1. Au<sub>9</sub>PtNi<sub>2</sub> (C2/m): r²SCAN net spin moment 0.17 μB/atom
2. TiWS2Te2 (P-6m2), -1% uniaxial strain along [11-20]: LDA net spin moment 0.02 μB/atom
3. VTi<sub>2</sub>Se<sub>4</sub> (C2/m): r²SCAN net spin moment 0.00 μB/atom
4. PtRh<sub>5</sub>Co<sub>4</sub> (Amm2): PBEsol net spin moment 1.02 μB/atom
5. NiAg<sub>2</sub>K<sub>3</sub>Cl<sub>8</sub> (P-3m1): r2SCAN+U+rVV10 net spin moment 0.07 μB/atom
6. PtNi<sub>6</sub>V<sub>2</sub> (C2/m): r²SCAN net spin moment 0.00 μB/atom
7. Y<sub>2</sub>SbO<sub>8</sub>As (P2/c): r²SCAN net spin moment 0.00 μB/atom
8. GaCoNb (R3m): r²SCAN net spin moment 0.00 μB/atom
9. IrPuLi (P4/nmm): r²SCAN net spin moment 0.00 μB/atom
10. CoLa<sub>2</sub>Sr (R3m): r²SCAN (remark: the magnetic order is undecided) net spin moment 0.09 μB/atom
11. manganic chloride (C2/c): r2SCAN+U+rVV10 net spin moment 0.00 μB/atom
12. UAsS (P4/nmm): TM net spin moment 0.80 μB/atom; vs measured: saturation moment per atom 0.39 μB (4.2 K, spontaneous moment from easy-axis magnetisation)
13. PaCuTlTe<sub>4</sub> (P2<sub>1</sub>/m): r2SCAN+rVV10 net spin moment 0.00 μB/atom
14. MnCu<sub>16</sub>Sr<sub>7</sub>O<sub>24</sub> (P1): r2SCAN+U (remark: the magnetic order is undecided) net spin moment 0.10 μB/atom
15. CoLa<sub>2</sub> (R-3m): r²SCAN net spin moment 0.00 μB/atom
16. Ta<sub>12</sub>Bi<sub>3</sub>AgO<sub>36</sub> (P1): r²SCAN net spin moment 0.00 μB/atom